According to a learned potential, harmonic, on a structure that the potential relaxed and DFT didn't, Ce2RuN3H (Immm) (element: H) has an upper edge divided by lower edge of the lowest-frequency gap in the phonon spectrum computed with a machine-learning force field (1 without a gap) of 1.17, a vibrational zero-point energy calculated with a machine learning force field of 73.0 meV atom⁻¹, a vibrational entropy at 298 K from a machine-learning potential of 145.6 J/(mol K), a H-projected average phonon frequency ⟨ω⟩ (ML potential) of 1001 cm-1 and a 1D u_rms (H, 298 K, ML potential) of 0.157 Å.
At the r²SCAN, harmonic, at constant volume level, ScWTcOs (F-43m) shows a harmonic phonon specific heat Cph at 298 K using the r2SCAN functional of 92.0 J/(mol K).
According to r²SCAN, quasi-harmonic to first order, at constant pressure, with the electrons' part, if any, Te4O11F2 (C2) has a r2SCAN isobaric heat capacity at room temperature of 308 J/(mol K).
According to PBEsol, cubic barium difluoride (BaF2) (Fm-3m) has a min. optical phonon freq. at Γ (imag. as negative) of 182.9 cm-1, an average linear thermal expansion coefficient at room temperature of 18.37 ppm/°C, a Grüneisen coefficient at a temperature of 300 K of 1.722, a constant-pressure heat capacity at room temperature of 71.73 J/(mol K) and an entropy at 298.15 K of 95.58 J/(mol K). In the lab, it shows a Grüneisen parameter of 1.8 (298 K), a heat capacity of 71.1 J/(mol K) (300.7 K) and a standard entropy of 96.4 J/(mol K) (298 K).
At the a learned potential, harmonic, at constant volume, on a structure that the potential relaxed and DFT didn't level, Hf3Te4 (C2/m) (element: Te) shows a lattice specific heat Cv at 298 K (harmonic phonons, ML potential) of 169.4 J/(mol K).
At the r²SCAN, harmonic, at constant volume level, RuRhSb2 (Pmc21) (element: Sb) shows a harmonic phonon specific heat Cph at 298 K using the r2SCAN functional of 94.8 J/(mol K).
At the PET-OMAD-S (machine-learned potential) level, Zn2STe (R3m) shows a min. optical phonon freq. at Γ (imag. as negative) of 48.92 cm-1, an average linear thermal expansion coefficient at room temperature of 9.715 ppm/°C, an α⊥c(300 K) of 1.618 ppm/°C, a linear thermal expansivity along c at room temperature of 25.91 ppm/°C, a Grüneisen coefficient at a temperature of 300 K of 1.025 and a constant-pressure heat capacity at room temperature of 94.68 J/(mol K).
According to r²SCAN, harmonic, at constant volume, ThZr2B6 (P6/mmm) has a harmonic phonon specific heat Cph at 298 K using the r2SCAN functional of 151.2 J/(mol K).
At the a learned potential, harmonic, at constant volume, on a structure that the potential relaxed and DFT didn't level, Y2NiAu3Ge4 (P-4m2) (element: Y) shows a lattice specific heat Cv at 298 K (harmonic phonons, ML potential) of 239 J/(mol K).
According to PET-OMAD-S (machine-learned potential), sodium yttrium sulfide (NaYS2) (R-3m) has an entropy at 298.15 K of 122.80 J/(mol K).
At the PBEsol, quasi-harmonic to first order, at constant pressure, with the electrons' part, if any level, BaAu4Cd2 (Pnnm) shows a PBEsol specific heat at constant pressure at room temperature of 179.9 J/(mol K).
According to PET-OMAD-S (machine-learned potential), BeZnS2 (P-4m2) has an entropy at 298.15 K of 89.08 J/(mol K).
At the PET-OMAD-S (machine-learned potential) level, ScAlN2 (C2/m) shows an average linear thermal expansion coefficient at room temperature of 6.325 ppm/°C, a Grüneisen coefficient at a temperature of 300 K of 1.346, a constant-pressure heat capacity at room temperature of 70.44 J/(mol K) and an entropy at 298.15 K of 53.88 J/(mol K).
According to r²SCAN+D4, harmonic, SiH4 (I-42m) has an upper bound over lower bound of the lowest forbidden phonon frequency range (DFT-r2SCAN, 1 if there is none) of 1.32, a r2SCAN zero-point vibrational energy of 178.1 meV atom⁻¹, a r²SCAN-calculated S_vib at 298 K of 85.0 J/(mol K) and a harmonic phonon specific heat Cph at 298 K using the r2SCAN functional of 58.0 J/(mol K).
According to a learned potential, quasi-harmonic to first order, at constant pressure, on a structure that the potential relaxed and DFT didn't, TmNiPdSn (F-43m) has a heat capacity at constant pressure at 300 K by a learned potential of 102.8 J/(mol K).
According to PBEsol, SnPb3Te4 (Pm-3m) has an average linear thermal expansion coefficient at room temperature of 21.48 ppm/°C, a Grüneisen coefficient at a temperature of 300 K of 2.408, a constant-pressure heat capacity at room temperature of 206.56 J/(mol K) and an entropy at 298.15 K of 430.08 J/(mol K).